First-principles data

Compound  Space group  Case  Method  Remark  Result  measured
yttrium palladium silicide Y4Pd3Si  Pmm2  -  r2SCAN meta-GGA  -  Y 4d PDOS at E_F (states/eV/Y atom) 0.81; Pd 4d PDOS at E_F (states/eV/Pd atom) 0.11; Si 3p PDOS at E_F (states/eV/Si atom) 0.47  -
calcium indium oxide Ca6In2O  Fm-3m  (111) surface, top layer Ca3In, then O  r2SCAN meta-GGA  -  outward displacement of the outermost Ca atoms relative to the slab centre -0.02 Å; outward displacement of the outermost In atoms relative to the slab centre -0.14 Å  -
RbLiZrF6  P312  -  r2SCAN meta-GGA  -  frequency of the lowest Γ-point optical mode (negative values denote imaginary frequencies) 64.46 cm⁻¹; mean clamped-ion dielectric constant 1.949; directionally averaged long-wavelength refractive index 1.396; n_e − n_o -0.019  -
Cl2Cu3O6Se2  C2/m  -  r2SCAN+U+rVV10  -  E_f -0.84 eV/atom  -
strontium palladium phosphide SrPdP  P63/mmc  -  r2SCAN meta-GGA  -  room-temperature resistivity 26.0 μΩ·cm  -
MgS (magnesium sulfide)  R3m  Fe incorporated on the Mg sublattice, 3a site at (0, 0, 0)  r2SCAN with HSE06 band edges  -  spectral width of the emission at room temperature (e⁻ capture, initial q = +1) 0.41 eV  -
KCeGeSe4  P21  (10-1) surface, ending in Ce over Se  r2SCAN+rVV10  -  outward displacement of the outermost Ce atoms relative to the slab centre -0.42 Å  -
intermetallic Y3Pd8Zn  R3m  -  r2SCAN meta-GGA  -  mass density 9.03 g cm⁻³  -
HfZrO4 (HZO)  Pc  Al incorporated on the Zr sublattice paired with Si incorporated on the Hf sublattice, modeled as an ordered alloy  HSE06 hybrid DFT  some electrons of Al_Zr–Si_Hf(-3) may be the host's own; shallow levels aren't counted  lowest stable net charge -3 e  -
intermetallic LiLaAu2Zn2  C2/m  -  DFT (PBEsol)  doubtful: it relaxed to a cell whose proportions differ from the given one's by over 8%; without LO-TO splitting  highest optical phonon frequency at Γ 307 cm⁻¹  -
C16H12ClNO2S  Cc  -  r2SCAN+rVV10 shifted to the HSE06 gap  -  calculated optical absorption onset relative to E_g 0.13 eV; energy at which direct absorption first reaches 10 per micrometre 2.29 eV; absorption coefficient at 589 nm from direct transitions 0.00 per μm; theoretical maximum power conversion efficiency of a 0.5 μm thick solar cell from direct absorption 12.6 %  -
CsGeS3Tl  P-1  -  r2SCAN+rVV10  -  mean energy of the filled germanium 4s states measured from the valence band edge -9.83 eV; number of 4p electrons per germanium atom in filled states 2.2; number of 3p electrons per sulfur atom in filled states 4.7; mean energy of the filled sulfur 3p states measured from the valence band edge -1.98 eV  -
CaC2N2Se2  C2/c  +3.6% uniaxial strain along [010]  r2SCAN meta-GGA  -  frequency of the lowest Γ-point optical mode (negative values denote imaginary frequencies) 45.40 cm⁻¹  -
potassium lead neptunium chloride K2PbNpCl8  P2/m  -  r2SCAN+rVV10  -  E_hull 66 meV/atom; atomisation energy per atom 3.73 eV/atom; mass density 3.97 g cm⁻³; formation energy with SOC -1.998 eV/atom  -
Ca2CeHfP4  P2/m  -  r2SCAN meta-GGA  -  principal component of the electric field gradient at the hafnium site -5.39 ×10²¹ V/m²; Hf quadrupolar asymmetry parameter η_Q 0.09; abs(C_Q) for Hf 439 MHz; frequency of the uppermost Hf NQR line 94.0 MHz  -
BaO9Si3Sn  P-6c2  Sn antisite on the Si site, optimal growth conditions for forming the defect  r2SCAN with HSE06 band edges  -  formation energy at the VBM for charge state 0 1.83 eV; formation energy at the VBM for charge state -1 6.76 eV; formation energy at the VBM for charge state -2 11.81 eV  -
CdCs2Mg3P4Rb2  Fmm2  -  DFT (PBEsol)  doubtful  mean clamped-ion dielectric constant 7.005; directionally averaged long-wavelength refractive index 2.647  -
Pmn21 Cu2ZnSiS4 (010) on top of R-3m RbTbSe2 (0001)  -  -  r2SCAN+rVV10 with HSE06 band edges  4f levels left out  VBO (Cu2ZnSiS4 − RbTbSe2) -2.58 eV; CBO (Cu2ZnSiS4 − RbTbSe2) -2.41 eV  -
Na2UV2O6  C2/m  -  HSE06 hybrid DFT  -  calculated band-gap energy 0.97 eV  -
Fm-3m Au (110)/Fd-3m Ca2Ta2O7 (110)  -  -  r2SCAN+rVV10  -  minimum distance across the interface d_min 2.23 Å; interfacial dipole shift 0.538 eV  -
hexagonal ditantalum nitride  P-31m  neutral N vacancy, Wyckoff position 2d (1/3, 2/3, 0.5), N-rich conditions  r2SCAN meta-GGA  -  energy of formation with atoms fixed at their unrelaxed positions 3.49 eV; change in net magnetic moment 0.0 μ_B  -
barium nickel rhodium phosphide BaNiRhP2  I-4m2  -  r2SCAN+rVV10  -  E_f -0.96 eV/atom  -
zirconium tin oxide ZrSnO4  Cmmm  T = 300 K  r2SCAN meta-GGA  -  cubic anharmonic force as a percentage of the harmonic force at classical thermal displacements 13; 4ph percentage of the scattering rate of heat-carrying modes 4; off-diagonal contribution to lattice thermal conductivity in percent 1  -
tantalum niobium carbide TaNb2C2  R-3m  -  r2SCAN meta-GGA  -  incompressibility 264 GPa  -
SeO2  Cccm  -  r2SCAN+rVV10  -  V/N 17.3 Å³/atom  SeO2 (P42/mbc): volume = 14.58 Å³/atom (139 K, diffraction)
AgAl3As2Se2  P-4m2  -  r2SCAN meta-GGA  -  Raman shift of the strongest line 125 cm⁻¹; percentage contribution of the strongest mode to the total integrated Raman intensity 50; Raman efficiency of the strongest peak 880 ×10⁻⁹ per cm per sr; total Raman scattering efficiency S 1800 ×10⁻⁹ per cm per sr; average high-frequency dielectric constant ε_∞ 7.05  -
magnesium vanadium oxide MgV8O20  Pm  -  r2SCAN+U+rVV10  -  V 3d PDOS at E_F (states/eV/V atom) 0.46; O 2p PDOS at E_F (states/eV/O atom) 0.028  -
Zn(NH3)CO3  Pna21  hole carriers  HSE06 with spin–orbit coupling  The holes are so heavy that they may hop rather than move in bands, which the calculation assumes  Seebeck coefficient α for a doping density of 1e+18/cm³ at 900 K 821 μV/K; Seebeck coefficient α for a doping density of 1e+19/cm³ at 900 K 623 μV/K; Seebeck coefficient α for a doping density of 1e+20/cm³ at 900 K 424 μV/K; Seebeck coefficient α for a doping density of 1e+21/cm³ at 900 K 226 μV/K  -
SrAu4  C2/m  -  r2SCAN meta-GGA  -  G 17.7 GPa; Young's modulus 49.4 GPa; Poisson ratio (ν) 0.40; mass density 13.1 g cm⁻³; bulk modulus B 75.6 GPa; Ranganathan–Ostoja-Starzewski anisotropy index 2.2  -
potassium europium iron hydride KEuFeH6  F-43m  -  r2SCAN meta-GGA  -  V/N 11.5 Å³/atom  -
cesium potassium lead fluoride CsKPbF6  P3m1  -  DFT (PBEsol)  -  mean clamped-ion dielectric constant 2.395; directionally averaged long-wavelength refractive index 1.548; n_e − n_o -0.023  -
palladium nickel silicide PdNiSi  P4/nmm  constrained to the PdNiGe lattice  vdW-DF2  -  DOS near E_F (about ±0.2 eV) 0.210 states/eV per atom  -